Calculated properties

| Crystal | Symmetry | System | Functional | Remark | Result | observed |
|---|---|---|---|---|---|---|
| TiW3 | Fm-3m | - | PBEsol+SOC | - | plasma energy 7.3 eV; root mean square Fermi speed 0.62 ×10⁶ m/s; coupling weighted logarithmic mean phonon energy 19 meV; coupling weighted root mean square phonon energy 22 meV; lambda times mean square phonon energy 170 meV²; phonon energy below which half of lambda lies 19 meV | - |
| Bi2 O12 S3 | C2/c | - | DFT (r2SCAN) | - | electrons per atom (filled shells, Bi 6s) 1.9; band centre from the valence band top (filled shells, Bi 6s) -7.97 eV; electrons per atom (filled shells, Bi 6p) 1.1; band centre from the valence band top (filled shells, Bi 6p) -5.61 eV; electrons per atom (filled shells, S 3p) 1.2; band centre from the valence band top (filled shells, S 3p) -6.20 eV | - |
| Ca2 Ga2 H2 O8 Si1 | I-42m | - | DFT (r2SCAN) | - | hole mass (in the ab plane) 9.2 m_e; hole mass (along c) 49 m_e | - |
| LiCoP3O9 | P212121 | - | r²SCAN+U | - | effective density of valence states at 300 K 1.6e+20 per cm³; distance to the next valence band of its spin 0.00 eV; distance to the valence top of the other spin 0.64 eV | - |
| ordered K2Se0.5Te0.5 | P4/mmm | - | DFT (PBEsol) | - | calculated band gap 2.0 eV | - |
| Ni1 Pd6 Ta2 | P42/mnm | - | DFT (r2SCAN) | - | interband ε2 (3 eV) 23; interband ε2 (5 eV) 8.9 | - |
| HgZr2I4 | C2/m | - | r²SCAN+rVV10 shifted to the HSE06 gap | - | refractive index at long wavelengths 3.17; electronic permittivity 10.1; refractive index at 589 nm 3.17; birefringence at long wavelengths 1.432; birefringence at 589 nm 0.815; onset of direct absorption at 1 per μm 0.85 eV | - |
| Cu1 O3 Sr2 | Immm | +2% isotropic strain within the (010) plane | DFT (r2SCAN) | - | density of states within about 0.2 eV of the Fermi level 0.121 states/eV per atom; energy relative to the unstrained cell 7.006 meV/atom; mean in-plane stress, positive in tension 3.741 GPa | - |
| paramelaconite (Cu4O3) | - | - | revPBE+D3 | - | volume 12 Å³/atom | volume = 12.09 Å³/atom (diffraction) |
| C15H14N2OSe | P-1 | - | r²SCAN+rVV10 | - | formation energy 0.0 eV/atom | - |
| Sr2V0.375Ti0.625O4 | I4/mmm | random substitutional alloy | r²SCAN+U | - | mean nearest neighbour distances (V–O) 1.93 Å; mean nearest neighbour distances (Ti–O) 1.96 Å | - |
| Cd1 Na4 P2 | R-3m | (10-11) face, Na termination above Na and P, from the bulk band edges | r²SCAN+rVV10 | - | surface electron affinity 1.8 eV | - |
| YCoAl2 | Cmcm | - | LAK | doubtful: it includes the strain energy of another functional's geometry | formation energy -0.4 eV/atom | - |
| Ir1 La2 Ni1 | R3m | - | DFT-LDA | - | density of states within about 0.2 eV of the Fermi level 0.997 states/eV per atom | - |
| C16H15CdClN2O2S | P-1 | - | r²SCAN+SOC | - | valence spin splitting 0.00 meV; valence spin splitting coefficient α 0.00 eV Å; conduction spin splitting 0.00 meV; conduction spin splitting coefficient α 0.00 eV Å | - |
| Cu1 S2 Y1 | R-3m | - | hybrid DFT (HSE06) | - | volume 26 Å³/atom | Cu1 S2 Y1 (Pnma): volume = 21.06 Å³/atom (diffraction) |
| Ca1 In2 Mg3 | C2/m | - | DFT (r2SCAN) | - | plasma frequency 3.77 eV; rms Fermi velocity 6.35 ×10⁵ m/s; resistivity times mean free path 23.4 ×10⁻¹⁶ Ω m²; lowest plasma frequency 3.49 eV; highest plasma frequency 4.00 eV; resistivity times mean free path along best axis 21.4 ×10⁻¹⁶ Ω m² | - |
| CaLa2SnO | P4/mmm | - | hybrid DFT (HSE06) | - | calculated band gap 0.0 eV | - |
| Br2 F2 Hg1 K2 | I4/mmm | - | r²SCAN+rVV10 | - | hole mass (in the ab plane) 2.0 m_e; hole mass (along c) 14 m_e | - |
| C32H26CoF6N4O6 | P-1 | - | r²SCAN+rVV10 | - | field gradient Vzz (Co) 11.5 ×10²¹ V/m²; field gradient's asymmetry (Co) 0.72; quadrupole coupling size (Co) 117 MHz; highest NQR line (Co) 23.6 MHz | - |
| SrF2 (111) deposited on WC (10-10) | - | - | r²SCAN+rVV10 | this method missed its lab check | static permittivity of the film's bulk crystal along the normal 6.49; electronic permittivity of the film's bulk crystal along the normal 2.18 | - |
| BaZn2Si2O7 | Cmcm | Si 2p core level, reference: silicon, in space group 227 | DFT (r2SCAN) | - | binding energy from the valence band top 99.54 eV; binding energy shift 0.75 eV; initial state part of the shift -1.50 eV; screening part of the shift 2.25 eV | - |
| HfTiI5Br | Amm2 | 2 + 2 superlattice | DFT-LDA | doubtful: the k-mesh, or the interpolation on it, may be too coarse | spin polarisation near the Fermi level 40.59 %; largest spin moment on one atom 0.506 μB | - |
| F5 Np1 Rb1 | C2/c | - | DFT (r2SCAN) | - | sizes of spin moments (with spin-orbit coupling, Np) 2.40 μB | - |
| Ca5 Ga6 O14 | Cmc21 | O self-interstitial, defect formation energy minimized over growth conditions | r²SCAN with HSE06 band edges | - | formation energy with Fermi level at valence band top (charge +2) 0.18 eV; formation energy with Fermi level at valence band top (charge +1) 0.75 eV; formation energy with Fermi level at valence band top (charge 0) 2.10 eV; formation energy with Fermi level at valence band top (charge -1) 4.55 eV; formation energy with Fermi level at valence band top (charge -2) 7.00 eV | - |
| Sr2GaGeN | P21/m | - | DFT (r2SCAN) | - | mean on site force constant (Sr) 81 N/m; mean on site force constant (Ga) 179 N/m; mean on site force constant (Ge) 103 N/m; mean on site force constant (N) 139 N/m | - |
| Ca1 Cl9 Mn2 Rb3 | P-3m1 | - | r²SCAN+U+rVV10 | - | mean Bader charge (Rb) 0.89 e; mean Bader charge (Ca) 1.57 e; mean Bader charge (Mn) 1.47 e; mean Bader charge (Cl) -0.80 e | - |
| Li3UV2S6 | C2/m | - | DFT (r2SCAN) | - | energy above hull 0.0 meV/atom; cohesive energy 4.67 eV/atom; density 4.35 g/cm³; formation energy with spin-orbit coupling -1.567 eV/atom | - |
| Ag1 Al3 Si2 Y3 | P-62m | - | DFT (r2SCAN) | doubtful | density of states within about 0.2 eV of the Fermi level 0.468 states/eV per atom | - |
| Co1 Fe1 Ge2 | R3m | - | DFT (r2SCAN) | - | formation energy 0.0 eV/atom | - |
| U3O7F | Amm2 | - | hybrid DFT (HSE06) | - | calculated band gap 3.1 eV | - |
| As2 Ba2 Ca1 | P21/c | - | r²SCAN+rVV10 and r²SCAN | - | strongest infrared line 209 cm-1; strongest infrared line's intensity 175 km/mol; total infrared intensity 1240 km/mol; highest polar longitudinal frequency 251 cm-1 | - |